Within DFT (r2SCAN), Mn3Co2 (R-3m) is found to have an energy above hull (E<sub>hull</sub>) of 85 meV atom⁻¹, a cohesive energy of the solid of 3.95 eV atom⁻¹, a D(E<sub>F</sub>) of 0.71 per eV per atom, an unenhanced Sommerfeld coefficient γ of 8.30 mJ/(mol K²) and a ρ<sub>calc</sub> of 7.61 g/cc.
Within DFT (r2SCAN), Ag4Au5Bi (P4/mmm) is found to have an energy above hull (E<sub>hull</sub>) of 62 meV atom⁻¹, a cohesive energy of the solid of 3.09 eV atom⁻¹, a D(E<sub>F</sub>) of 0.28 per eV per atom, an unenhanced Sommerfeld coefficient γ of 6.6 mJ/(mol K²), a ρ<sub>calc</sub> of 14.36 g/cc and a ΔE<sub>f</sub> with SOC of 0.014 eV atom⁻¹.
La6Ir3Au2 (C2/m) was studied in DFT (r2SCAN), where its energy above hull (E<sub>hull</sub>) equals 27 meV atom⁻¹, its cohesive energy of the solid equals 5.53 eV atom⁻¹, its D(E<sub>F</sub>) equals 0.53 per eV per atom, its unenhanced Sommerfeld coefficient γ equals 13.6 mJ/(mol K²), its ρ<sub>calc</sub> equals 8.93 g/cc and its ΔE<sub>f</sub> with SOC equals -0.790 eV atom⁻¹.
Zr3Ir2Zn (P4/mmm) was studied in DFT (r2SCAN), where its energy above hull (E<sub>hull</sub>) equals 92 meV atom⁻¹, its cohesive energy of the solid equals 6.16 eV atom⁻¹, its D(E<sub>F</sub>) equals 0.63 per eV per atom, its unenhanced Sommerfeld coefficient γ equals 8.88 mJ/(mol K²), its ρ<sub>calc</sub> equals 11.14 g/cc and its ΔE<sub>f</sub> with SOC equals -0.692 eV atom⁻¹.
the Nb-V-Au compound NbV<sub>2</sub>Au<sub>2</sub> (I4/mmm) was studied in DFT (r2SCAN), where its energy above hull (E<sub>hull</sub>) equals 24 meV atom⁻¹, its cohesive energy of the solid equals 4.66 eV atom⁻¹, its D(E<sub>F</sub>) equals 0.58 per eV per atom, its unenhanced Sommerfeld coefficient γ equals 6.80 mJ/(mol K²), its ρ<sub>calc</sub> equals 11.99 g/cc and its ΔE<sub>f</sub> with SOC equals -0.148 eV atom⁻¹.
Within DFT (r2SCAN), Ba3Ag3Al8 (Immm) is found to have an energy above hull (E<sub>hull</sub>) of 79 meV atom⁻¹, a cohesive energy of the solid of 3.32 eV atom⁻¹, a D(E<sub>F</sub>) of 0.29 per eV per atom, an unenhanced Sommerfeld coefficient γ of 9.5 mJ/(mol K²) and a ρ<sub>calc</sub> of 4.58 g/cc.
calcium copper aluminum silicide (CaCu<sub>2</sub>AlSi) (Imm2) was studied in DFT (r2SCAN), where its energy above hull (E<sub>hull</sub>) equals 69 meV atom⁻¹, its cohesive energy of the solid equals 3.97 eV atom⁻¹, its D(E<sub>F</sub>) equals 0.37 per eV per atom, its unenhanced Sommerfeld coefficient γ equals 4.40 mJ/(mol K²) and its ρ<sub>calc</sub> equals 4.36 g/cc.
Zr2RuZn (P4/mmm) was studied in DFT (r2SCAN), where its energy above hull (E<sub>hull</sub>) equals 35 meV atom⁻¹, its cohesive energy of the solid equals 5.27 eV atom⁻¹, its D(E<sub>F</sub>) equals 0.33 per eV per atom, its unenhanced Sommerfeld coefficient γ equals 3.16 mJ/(mol K²) and its ρ<sub>calc</sub> equals 8.11 g/cc.
Within DFT (r2SCAN), yttrium platinum germanide (Y<sub>2</sub>Pt<sub>6</sub>Ge) (P-3m1) is found to have an energy above hull (E<sub>hull</sub>) of 0.0 meV atom⁻¹, a cohesive energy of the solid of 6.18 eV atom⁻¹, a D(E<sub>F</sub>) of 0.34 per eV per atom, an unenhanced Sommerfeld coefficient γ of 7.11 mJ/(mol K²), a ρ<sub>calc</sub> of 14.64 g/cc and a ΔE<sub>f</sub> with SOC of -1.003 eV atom⁻¹.
Within DFT (r2SCAN), the Sr-Pd-Ag compound SrPdAg<sub>3</sub> (P2<sub>1</sub>/m) is found to have an energy above hull (E<sub>hull</sub>) of 68 meV atom⁻¹, a cohesive energy of the solid of 3.15 eV atom⁻¹, a D(E<sub>F</sub>) of 0.30 per eV per atom, an unenhanced Sommerfeld coefficient γ of 3.55 mJ/(mol K²) and a ρ<sub>calc</sub> of 8.12 g/cc.
Within DFT (r2SCAN), La3Cu2Zn9 (Immm) is found to have an energy above hull (E<sub>hull</sub>) of 45 meV atom⁻¹, a cohesive energy of the solid of 2.65 eV atom⁻¹, a D(E<sub>F</sub>) of 0.53 per eV per atom, an unenhanced Sommerfeld coefficient γ of 17.4 mJ/(mol K²) and a ρ<sub>calc</sub> of 7.17 g/cc.
niobium palladium sulfide (Nb<sub>2</sub>PdS<sub>5</sub>) (C2/m) was studied in DFT (r2SCAN), where its energy above hull (E<sub>hull</sub>) equals 2 meV atom⁻¹, its cohesive energy of the solid equals 5.00 eV atom⁻¹, its D(E<sub>F</sub>) equals 0.26 per eV per atom, its unenhanced Sommerfeld coefficient γ equals 4.80 mJ/(mol K²) and its ρ<sub>calc</sub> equals 4.88 g/cc. When Nb2PdS5 (C2/m) is measured, the Sommerfeld coefficient is 41.752 mJ/(mol K²) (polycrystal, nominal composition, Pd content may deviate, low-temperature specific heat).
the V-Pd-Ag compound VPd<sub>9</sub>Ag<sub>2</sub> (P4/mmm) was studied in DFT (r2SCAN), where its energy above hull (E<sub>hull</sub>) equals 26 meV atom⁻¹, its cohesive energy of the solid equals 4.07 eV atom⁻¹, its D(E<sub>F</sub>) equals 1.07 per eV per atom, its unenhanced Sommerfeld coefficient γ equals 30.4 mJ/(mol K²) and its ρ<sub>calc</sub> equals 11.19 g/cc.
Cu6TaO8 (F222) was studied in r²SCAN+U, where its energy above hull (E<sub>hull</sub>) equals 136 meV atom⁻¹, its D(E<sub>F</sub>) equals 0.05 per eV per atom, its unenhanced Sommerfeld coefficient γ equals 2.0 mJ/(mol K²), its ρ<sub>calc</sub> equals 6.02 g/cc and its ΔE<sub>f</sub> with SOC equals -1.210 eV atom⁻¹.
thallium copper tin sulfide (TlCuSn<sub>2</sub>S<sub>4</sub>) (Cmcm) was studied in DFT (r2SCAN), where its energy above hull (E<sub>hull</sub>) equals 59 meV atom⁻¹, its cohesive energy of the solid equals 3.46 eV atom⁻¹, its D(E<sub>F</sub>) equals 0.07 per eV per atom, its unenhanced Sommerfeld coefficient γ equals 1.36 mJ/(mol K²), its ρ<sub>calc</sub> equals 5.76 g/cc and its ΔE<sub>f</sub> with SOC equals -0.396 eV atom⁻¹.
Within DFT (r2SCAN), dysprosium tin germanide (DySnGe) (Cmcm) (remark: 4f levels left out) is found to have an energy above hull (E<sub>hull</sub>) of 0.0 meV atom⁻¹, a D(E<sub>F</sub>) of 0.40 per eV per atom, an unenhanced Sommerfeld coefficient γ of 2.79 mJ/(mol K²), a ρ<sub>calc</sub> of 8.30 g/cc and a ΔE<sub>f</sub> with SOC of -0.683 eV atom⁻¹.
Au2NiAl (P4/mmm) was studied in DFT (r2SCAN), where its energy above hull (E<sub>hull</sub>) equals 97 meV atom⁻¹, its cohesive energy of the solid equals 4.01 eV atom⁻¹, its D(E<sub>F</sub>) equals 0.46 per eV per atom, its unenhanced Sommerfeld coefficient γ equals 4.32 mJ/(mol K²), its ρ<sub>calc</sub> equals 13.52 g/cc and its ΔE<sub>f</sub> with SOC equals -0.266 eV atom⁻¹.
rock-salt EuO was studied in DFT (r2SCAN), where its energy above hull (E<sub>hull</sub>) equals 0.0 meV atom⁻¹, its cohesive energy of the solid equals 5.54 eV atom⁻¹, its D(E<sub>F</sub>) equals 0.47 per eV per atom, its unenhanced Sommerfeld coefficient γ equals 2.20 mJ/(mol K²) and its ρ<sub>calc</sub> equals 8.68 g/cc. Experimentally, EuO (Fm-3m) has a density of 8122 kg/m³ (B1 (NaCl)).
the Sc-Co-Ni-Al compound ScCoNiAl (F-43m) was studied in DFT (r2SCAN), where its energy above hull (E<sub>hull</sub>) equals 0.0 meV atom⁻¹, its cohesive energy of the solid equals 4.80 eV atom⁻¹, its D(E<sub>F</sub>) equals 0.37 per eV per atom, its unenhanced Sommerfeld coefficient γ equals 3.48 mJ/(mol K²) and its ρ<sub>calc</sub> equals 5.79 g/cc.
the Ca-Fe-Ir-Ga compound Ca<sub>2</sub>FeIr<sub>3</sub>Ga<sub>4</sub> (P-4m2) was studied in DFT (r2SCAN), where its energy above hull (E<sub>hull</sub>) equals 76 meV atom⁻¹, its cohesive energy of the solid equals 4.69 eV atom⁻¹, its D(E<sub>F</sub>) equals 0.40 per eV per atom, its unenhanced Sommerfeld coefficient γ equals 9.4 mJ/(mol K²), its ρ<sub>calc</sub> equals 9.22 g/cc and its ΔE<sub>f</sub> with SOC equals -0.521 eV atom⁻¹.
the Ba-Ag-Zn compound Ba<sub>5</sub>Ag<sub>4</sub>Zn (P4/mmm) was studied in DFT (r2SCAN), where its energy above hull (E<sub>hull</sub>) equals 40 meV atom⁻¹, its cohesive energy of the solid equals 2.53 eV atom⁻¹, its D(E<sub>F</sub>) equals 0.91 per eV per atom, its unenhanced Sommerfeld coefficient γ equals 21.4 mJ/(mol K²) and its ρ<sub>calc</sub> equals 5.79 g/cc.
Within DFT (r2SCAN), strontium ruthenium oxide (SrRuO<sub>3</sub>) (C2/c) is found to have an energy above hull (E<sub>hull</sub>) of 134 meV atom⁻¹, a cohesive energy of the solid of 5.24 eV atom⁻¹, a D(E<sub>F</sub>) of 0.33 per eV per atom, an unenhanced Sommerfeld coefficient γ of 3.90 mJ/(mol K²) and a ρ<sub>calc</sub> of 5.64 g/cc. Experimentally, SrRuO3 (Pnma) has a Sommerfeld coefficient of 33 mJ/(mol K²). Experimentally, SrRuO3 (orthorhombic perovskite, Pnma) has a density of 6518 kg/m³.
the Ce-Au-Al compound CeAuAl<sub>3</sub> (I4mm) was studied in DFT (r2SCAN), where its energy above hull (E<sub>hull</sub>) equals 0.0 meV atom⁻¹, its cohesive energy of the solid equals 4.31 eV atom⁻¹, its D(E<sub>F</sub>) equals 0.28 per eV per atom, its unenhanced Sommerfeld coefficient γ equals 3.30 mJ/(mol K²), its ρ<sub>calc</sub> equals 6.82 g/cc and its ΔE<sub>f</sub> with SOC equals -0.679 eV atom⁻¹. Experimentally, it has a Sommerfeld coefficient of 227 mJ/(mol K²) (in the antiferromagnetic state, below 1 K, by heat capacity, on a polycrystal).
Sr2LaIn3 (Cmmm) was studied in DFT (r2SCAN), where its energy above hull (E<sub>hull</sub>) equals 26 meV atom⁻¹, its cohesive energy of the solid equals 3.02 eV atom⁻¹, its D(E<sub>F</sub>) equals 0.48 per eV per atom, its unenhanced Sommerfeld coefficient γ equals 6.78 mJ/(mol K²) and its ρ<sub>calc</sub> equals 5.61 g/cc.